Calculated properties

Crystal, Symmetry, measured, Method, Remark, Result
Ba2MgTeO6, Fm-3m, -, HSE06 hybrid DFT, -, "calculated smallest direct band-gap energy E_g,dir 4.11 eV; calculated band gap with SOC 4.11 eV; calculated density 6.48 g/cm3; energy above the convex hull of competing phases -63 meV/atom"
rhombohedral PbSnO₃, R3̄, "PbSnO3 (Fd-3m): band gap = 2.8 eV (powder, UV-vis diffuse reflectance)", HSE06 hybrid DFT, -, "calculated smallest direct band-gap energy E_g,dir 4.23 eV"
cubic Rb(ClO₄)Ne, F4̄3m, -, HSE06 hybrid DFT, -, "calculated smallest direct band-gap energy E_g,dir 7.71 eV"
vaterite-type DyBO₃, C2/c, -, HSE06 hybrid DFT, 4f levels left out, "calculated smallest direct band-gap energy E_g,dir 7.32 eV"
tetragonal BaGa₂Cl₄, P4/mmm, -, HSE06 hybrid DFT, -, "calculated smallest direct band-gap energy E_g,dir 2.59 eV"
triclinic CsTlSn₂Te₆, P1, -, HSE06 hybrid DFT, -, "calculated smallest direct band-gap energy E_g,dir 1.57 eV"
orthorhombic Si₂(CN₂)N₂, Aea2, -, HSE06 hybrid DFT, -, "calculated smallest direct band-gap energy E_g,dir 5.83 eV"
HgAuSBr, Pmma, -, HSE06+D3, -, "calculated smallest direct band-gap energy E_g,dir 1.57 eV; calculated density 7.71 g/cm3; energy above the convex hull of competing phases 111 meV/atom"
orthorhombic PrAcN₂, Pna2₁, -, HSE06 hybrid DFT, 4f levels left out, "calculated smallest direct band-gap energy E_g,dir 1.81 eV"
orthorhombic Ag₂S₃, Cmcm, -, HSE06 hybrid DFT, -, "calculated smallest direct band-gap energy E_g,dir 1.05 eV"
rhombohedral K₃B₆O₁₀Br, R3m, -, r2SCAN meta-GGA, -, "calculated smallest direct band-gap energy E_g,dir 5.93 eV"
trigonal TlNO₂, P3₁21, "TlNO2 (CsCl type, Pm-3m): density = 5.7 g/cm³ (single crystal, displacement in xylene)", HSE06 hybrid DFT, -, "calculated smallest direct band-gap energy E_g,dir 3.29 eV; calculated density 5.90 g/cm3; energy above the convex hull of competing phases 120 meV/atom"